Calculated properties

MnTe in P21/m | r2SCAN+rVV10 | volume: 28 Å³ per atom; vs lab value: MnTe (P63/mmc): volume = 25.08 Å³/atom (diffraction)